When NaSr2DyF8 (I-4m2) is calculated with DFT-r2SCAN (remark: 4f levels left out), the ΔE_hull is 25 meV/atom and the ρ is 4.83 g/cc.
We ran DFT-r2SCAN on Mg5Ga4Al4 (I4/m) and found that its ε″ (interband, 3 eV) is 15 and its ε″ (interband, 5 eV) is 2.7.
In the lab, NaFe2Mo3O12 (P-1) shows a volume of 14.37 Å³/atom (293 K, diffraction). When NaFe2Mo3O12 (P-1) is calculated with r2SCAN+U, the mean atomic volume is 14.6 Å³/atom.
We ran DFT-r2SCAN on TiFeCo2Ir2Al2 (P-4m2) and found that its total magnetic moment per atom is 0.75 μB/atom.